DFT results

HSE06+MBD-FI (on r2SCAN+D4's structures) predicts that Nb2O7Te (C2, No. 5) (scheme: MBD-FI, parts: layers) has an exfoliation energy E_exf from HSE06 with the MBD-FI dispersion correction of 48.0 meV/Å².
G0W0@r2SCAN (with r2SCAN's spin-orbit coupling added) predicts that ordered KSn0.5Ge0.5H3 (Pm, No. 6) has a calculated G0W0+SOC direct band gap of 3.89 eV and a calculated offset of the smallest direct gap above the band gap in G0W0 with SOC of 0.11 eV.
r²SCAN predicts that RhAgCu2 (P4/mmm) has a lowest optical-branch frequency at the BZ center (negative for an imaginary mode) of 40.59 cm^-1.
r2SCAN+rVV10 gives disodium peroxide (P42/mnm, No. 136) (remark: without LO-TO splitting) an ω_max(Γ) of 903 cm^-1. When Na2O2 (P-62m) is measured, the highest zone-centre phonon is 794 cm⁻¹ (powder, Raman).
r²SCAN gives Zr2CaKF11 (P-1, No. 2) a ρ of 3.15 g/cc and a cohesive energy E_c of 5.58 eV atom⁻¹.
LDA force theorem gives NbMnO4 (I41md, No. 109) (transition: Curie) a Curie–Weiss temperature from the magnetic force theorem of -280 K. Measurements on NbMnO4 (rutile, P42/mnm) find a Curie-Weiss temperature of -60 K (fit 78 to 295 K, magnetic susceptibility).
LDA gives Heusler AlPd2Hf (Fm-3m, No. 225) (at 8 GPa) an average volume per atom of 15.0 A^3/atom.
PBE+D3(BJ) gives a two-dimensional structure of ordered In0.5Ga0.5Se (P63mc, No. 186) (2 layers) a cleaving energy of 0.31 J/m^2.
r2SCAN, of the electrons alone, at long wavelengths predicts that ZnPb2F6 (I4/mmm, No. 139) has a refractive index of 1.817 and a birefringence magnitude of 0.053.
r2SCAN+rVV10 predicts that TaTiS4 (C2/m, No. 12) has an interlayer sliding barrier of 2.76 meV/Å².
r²SCAN gives WHgSr2O6 (C2/m, No. 12) an electron density-of-states effective mass of 0.43 m_0, an electron effective mass in the lightest direction of 0.41 m_0, an electron effective mass in the heaviest direction of 0.49 m_0, an energy separation to the next conduction band at the CBM of 1.31 eV, a valence-band DOS effective mass of 1.62 m_0 and a hole effective mass in the lightest direction of 0.54 m_0.
VASP (PBEsol) predicts that as-grown Ge:Ga (Ga concentration 10^18.5 cm⁻³, growth at 700 °C) (remark: an upper limit) has a log10 of the compensating charge density in cm⁻³ of 12.
PBE gives Y2NH2 (P-3m1, No. 164) a magnetization M of 0.00 Bohr magnetons per atom.
PBE predicts that the (001) surface plane of Hf3C2N (Immm, No. 71) (14.6 Å film) has a vacuum work function of 3.43 eV.
PBEsol with the coupling to phonons predicts that perovskite-type InSc3B has an electronic specific heat coefficient γ of 21.33 mJ/(mol K²).
HSE06 predicts that CdK4Sb2 (R-3m, No. 166) has a calculated direct gap E_g^dir of 1.46 eV.
r²SCAN gives LaGdMgHfO6 (P21) a largest local moment of 6.86 μ_B, a μ_0M_s of 0.00 T and an energy gain of the FM state over the most stable alternative spin configuration of -1 meV per magnetic atom.
r²SCAN predicts that witherite (BaCO3) (Pnma) has an average volume per atom of 15.3 A^3/atom. Measurements on it find a volume of 15.19 Å³/atom (diffraction).
PBE gives ordered Na0.5Li0.5BiO3 (R3, No. 146) a lowest optical-branch frequency at the BZ center (negative for an imaginary mode) of 146.4 cm^-1.
HSE06 gives ordered Rb0.5K0.5HoS2 (C2/m, No. 12) a largest on-site spin moment of 4.000 μ_B.
HSE06 predicts that Bi2GdO4Br (P4/mmm, No. 123) has a magnetization M of 0.00 Bohr magnetons per atom.
r2SCAN+rVV10 gives HgK3Cl3 (Pm-3m, No. 221) a magnetization M of 0.00 Bohr magnetons per atom.
HSE06 predicts that CuNa2CsO2 (I4/mmm, No. 139) has a calculated direct gap E_g^dir of 3.84 eV.
PBE gives molybdenum(IV) sulfide (C2/m, No. 12) an average volume per atom of 21.9 A^3/atom. As measured, MoS2 (R3m) has a volume of 17.61 Å³/atom (diffraction).